r²SCAN predicts that Nb2V3As2 (C2/m) has a principal component of the electric field gradient at the niobium site of 7.17 ×10²¹ V/m², an EFG asymmetry parameter η at the Nb site of 0.76, a Nb quadrupolar coupling constant C<sub>Q</sub> (absolute value) of 55.4 MHz, a position of the highest-frequency peak in the niobium NQR spectrum of 8.80 MHz, a principal component of the electric field gradient at the arsenic site of 4.92 ×10²¹ V/m² and an EFG asymmetry parameter η at the As site of 0.25. r2SCAN+U gives NaFe(SO<sub>4</sub>)F·2H<sub>2</sub>O (#11) a bulk elastic modulus of 45 GPa. HSE06 + SOC predicts that Al0.0625Ga0.9375N/In0.0625Al0.9375N on GaN(0001) (remark: this method failed a lab check: barrier for holes) has a valence band offset of the first layer with respect to the second layer of 0.474 eV. r²SCAN predicts that Na<sub>2</sub>NpO<sub>5</sub>Rb (#71) has an electron DOS mass m<sub>de</sub> of 36 mₑ, an effective density of states in the conduction band at 300 K of 5.5e+21 cm⁻³, an energy separation to the next conduction band of 0.68 eV, a valence-band hole effective mass of 2.8 mₑ, a hole density-of-states effective mass of 2.8 mₑ and an effective valence band density of states (300 K) of 1.2e+20 cm⁻³. r²SCAN predicts that As<sub>2</sub>Pd<sub>6</sub>Sb (#12) has a PDOS(E<sub>F</sub>) of palladium 4d orbitals per eV per atom of Pd of 0.31, a PDOS(E<sub>F</sub>) of antimony 5s orbitals per eV per atom of Sb of 0.054, a PDOS(E<sub>F</sub>) of antimony 5p orbitals per eV per atom of Sb of 0.47, a PDOS(E<sub>F</sub>) of arsenic 4s orbitals per eV per atom of As of 0.069 and a PDOS(E<sub>F</sub>) of arsenic 4p orbitals per eV per atom of As of 0.47. r²SCAN predicts that AgCd2AlO4 (I-42m) has a theoretical energy band gap of 0.3 eV. LDA predicts that B7NP6 (I-4m2) has a harmonic mean of the directional hole effective masses of 0.319 mₑ. r²SCAN gives EuMo6S8 (P-1) a saturation magnetic polarisation J<sub>s</sub> of 0.25 T and a spin polarization of the density of states at the Fermi level of 34 %. HSE06 gives a (001) film of Nb2Co7 (about 12 Å thick, with Ni for the outermost Co) a magnetization M of 1.1 μB per atom. r²SCAN gives Ni<sub>4</sub>Si (#65) a 589 nm reflectivity of 58.05 %, a n at 589 nm of 2.477, a n at 193 nm of 1.278 and an absorption index k at 193 nm of 1.959. r2SCAN+rVV10 gives As<sub>2</sub>Cs<sub>4</sub>Ni (#166) a theoretical energy band gap of 0.8 eV. r2SCAN+rVV10 predicts that SrF<sub>2</sub>(111) [Fm-3m]/Bi<sub>2</sub>S<sub>3</sub>(100) [Pnma], fit 2 has an ideal work of separation of 0.309 J m-2, a shortest nearest-neighbour distance across the interface of 2.62 Å and an interface dipole (ID) of -0.519 eV. r²SCAN gives Cu<sub>2</sub>Hf<sub>2</sub>TaZr<sub>3</sub> (#107) a ΔE<sub>f</sub> of 0.0 eV/atom. Boltzmann equation in the hybrid HSE06+D3 predicts that rhombohedral antimony telluride (#166) (temperature: 300) (remark: relaxed again to a volume 8% smaller than its try's) has an average lattice thermal conductivity at 300 K from the Boltzmann transport equation (HSE06) of 2.03 W m-1 K-1, a min. principal κ<sub>L</sub> (300 K, BTE, HSE06) of 1.33 W m-1 K-1, a highest-to-lowest directional ratio of lattice thermal conductivity κ<sub>l</sub> at 300 K obtained by solving the BTE with HSE06 of 1.79, a HSE06 mean relative line width of the phonon modes at 300 K from the Peierls-Boltzmann equation of 2.52 % and a relative coherence contribution to the lattice thermal conductivity at 300 K (BTE, HSE06) of 7.52 %. Measurements on Sb2Te3 (R-3m) find a thermal conductivity of 2.4 W/(m K) (300 K, less the electrons' part). r2SCAN+rVV10 predicts that W substituting for Cr (site 3 of 3) in Ba5Cr5O14 (P-3m1) (1 in 5) (remark: not the ground state) has a substitution energy E<sub>sub</sub> of 0.6 eV. r²SCAN gives Ce<sub>2</sub>Ru<sub>2</sub>Sn (#65) a color coordinate L* of 80, an a* value of 3, a yellowness (b*) of 2 and a CIELAB chroma C* of 3. r²SCAN predicts that MnSc<sub>2</sub>Si<sub>3</sub> (#194) has an interband ε<sub>2</sub> averaged over 800–2500 nm of 37. r²SCAN gives Eu<sub>3</sub>N<sub>4</sub>O<sub>9</sub>Si<sub>6</sub> (#143) a bulk elastic modulus of 89 GPa. r²SCAN predicts that InPd<sub>9</sub>Zr<sub>2</sub> (#107) has a resistivity × MFP, worst axis of 36.2 ×10⁻¹⁶ Ω m². r2SCAN+rVV10 with HSE06 band edges gives AlF<sub>3</sub>(01-12) [R-3c] with a NbN(100) [Fm-3m] overlayer (remark: this method failed a lab check: a barrier's change between two metals on one substrate) an electron injection barrier of 2.54 eV and a hole injection barrier of 8.20 eV. r²SCAN gives a (01-12) slab of HfO<sub>3</sub>Zn (#167) a surface energy of 1.3 J m-2. r2SCAN with HSE06 band edges predicts that the Cl<sub>O</sub> defect in ε-bismuth oxide (#56) (8e site at (0.13, 0.06, 0.83), most favorable growth conditions for the defect) has a defect formation energy at the valence band maximum (q = +1) of -0.39 eV, a defect formation energy at the valence band maximum (q = 0) of 2.06 eV and a defect formation energy at the valence band maximum (q = -1) of 5.00 eV. WC gives BPd<sub>3</sub>Sm (#221) a theoretical energy band gap of 0.0 eV. PBEsol predicts that the Co<sub>Fe</sub> defect (next to 4 Al and 10 Fe) in triiron aluminide (#123) (1/24 substitution) has a DOS within ~0.4 eV of E<sub>F</sub> of 1.090 states/eV per atom, a spin polarisation near the Fermi level of -12.29 %, a total spin moment per cell of 45.37 μ_B and a highest spin magnetic moment among all atomic sites of 2.384 μ_B.